First-principles data

r²SCAN predicts that SrLa3Pt8 [R3m] (remark: metallic, and in good metals electrons carry most of the heat) has a K/μ of 2.55, a speed of longitudinal sound waves of 3.99 km s⁻¹, a S-wave velocity VS of 2.02 km s⁻¹, a vm of 2.27 km s⁻¹, a Debye characteristic temperature of 249 K and a minimum lattice thermal conductivity of 0.61 W/mK. r²SCAN+rVV10 gives a (101)-oriented Rb2C6O4Br2·2H2O surface [P21/c, monoclinic] (outermost layer Rb (out of RbC2O2H), subsurface Br, half a plane of H, O, C, C2O2H (out of RbC2O2H), RbC2O2H, C, O, Br, 2 H, Br, O, C, RbC2O2H and RbC2O2H) an outward displacement of the outermost Rb atoms relative to the slab centre of -0.13 Å. r²SCAN gives La2WO6 [P212121] a mean atomic volume of 14.9 A^3/atom. In experiments on La2WO6 (Pmn21), the volume is 15.04 Å³/atom (298 K, diffraction). r²SCAN with HSE06 band edges gives N-site S in Mg3BN3 [P4/mmm, tetragonal] (Wyckoff position 1c at (0.5, 0.5, 0), growth conditions giving the defect its lowest formation energy) (remark: further charges may be stable) a formation energy with the Fermi level at midgap of 0.84 eV.